Q: What does DFT-r2SCAN give for Tb3Mg5Ni4H16 (space group R3, no. 146)?
A: The volume is 10 Å³/atom.

Q: What does DFT-PBEsol give for NiAs-type NiTe (space group P63/mmc, no. 194)?
A: The volume is 18 Å³/atom.
Experimentally, it has a volume of 18.15 Å³/atom (diffraction).

Q: What does DFT-r2SCAN give for gamma-TiAl (space group P4/mmm, no. 123)?
A: The volume is 16 Å³/atom.

Q: What does DFT (LDA) give for Heusler ZrCu2Al (space group Fm-3m, no. 225)?
A: The volume is 14 Å³/atom.

Task: estimate the DFT-PBE result for SmPtIn (space group P-62m).
Answer: volume 23 Å³/atom

Task: estimate the Stillinger-Weber (force field) result for CdZnS2 (space group P-4m2) (+2.4% biaxial strain in the (001) plane).
Answer: volume 23 Å³/atom

Task: estimate the DFT-r2SCAN result for AcRu2In2B (space group P3, no. 143).
Answer: volume 22 Å³/atom

Task: estimate the DFT-PBE result for CsSbF6 (space group Fm-3m, no. 225).
Answer: volume 30 Å³/atom
Experiment gives CsSbF6 (R-3) a volume of 18.62 Å³/atom (diffraction).

Task: estimate the DFT-r2SCAN result for CaThNi4 (space group F-43m, no. 216).
Answer: volume 15 Å³/atom

Task: estimate the r²SCAN+U result for PbFe2O4 (space group P63, no. 173).
Answer: volume 17 Å³/atom

Task: estimate the r²SCAN+rVV10 result for RbAuI3 (space group C2/m).
Answer: volume 40 Å³/atom
As measured, it has a volume of 40.85 Å³/atom (295 K, diffraction).

Q: What does DFT-PBEsol give for ScZr2Ga2 (space group P4/mbm, no. 127)?
A: The volume is 19 Å³/atom.

Task: estimate the DFT-PBEsol result for Na4I3F (space group Pm-3m, no. 221).
Answer: volume 30 Å³/atom

Q: What does DFT-PBEsol give for gray tin (Sn) (under uniaxial strain of -1% in the [111] direction)?
A: The volume is 35 Å³/atom.
When unstrained Sn (Fd-3m) is measured, the volume is 34.19 Å³/atom (diffraction).

Task: estimate the DFT-r2SCAN result for NaPbP (space group R3m).
Answer: volume 28 Å³/atom

Task: estimate the DFT-r2SCAN result for Na2Ca2NCl3 (space group P-3m1, no. 164).
Answer: volume 20 Å³/atom